Mg5TiPd6 (Cmmm, no. 65) was studied in r²SCAN, where its ρ × λ (worst axis) equals 21.5 ×10⁻¹⁶ Ω m². Within r²SCAN, YCoSi (P4/nmm, no. 129) is found to have a principal component of the electric field gradient at the silicon site of 0.68 ×10²¹ V/m² and a Si-site field-gradient asymmetry parameter of 0.28. Y2Rh4Sn3 (Cmce, no. 64) was studied in r²SCAN, where its Fermi-level DOS projected onto Y 4d orbitals (per eV per Y atom) equals 0.58, its Fermi-level DOS projected onto Rh 4d orbitals (per eV per Rh atom) equals 0.50, its Fermi-level DOS projected onto Sn 5s orbitals (per eV per Sn atom) equals 0.046 and its Fermi-level DOS projected onto Sn 5p orbitals (per eV per Sn atom) equals 0.40. Holes in BeCN2 (I-42d) was studied in HSE06 + SOC, where its Seebeck coefficient S at T = 600 K and doping concentration 1e+18 cm⁻³ equals 771 μV/K, its Seebeck coefficient S at T = 600 K and doping concentration 1e+19 cm⁻³ equals 572 μV/K, its Seebeck coefficient S at T = 600 K and doping concentration 1e+20 cm⁻³ equals 375 μV/K and its Seebeck coefficient S at T = 600 K and doping concentration 1e+21 cm⁻³ equals 184 μV/K. Within r²SCAN+U, PuVF6 (P-1, no. 2) is found to have a formation energy of -3.63 eV per atom. Within r²SCAN+U, Cs4PuO5 (I4, no. 79) is found to have a cell volume per atom of 24.3 A^3/atom. Within PET-OMat-S+D3(BJ) (machine-learned potential), La2O3 (Pnma, no. 62) ((100) biaxial strain, ε = -1%) is found to have a cell volume per atom of 15.5 A^3/atom. Experiment gives unstrained La2O3 (Ia-3) a volume of 18.62 Å³/atom (diffraction). TiSi2(010) (Fddd) on top of ScAl3(100) (Pm-3m) was studied in r²SCAN+rVV10, where its work of separation equals 2.52 J/m², its shortest interatomic distance across the interface equals 2.41 angstrom and its Φ(TiSi2) − Φ(ScAl3) equals 0.77 eV.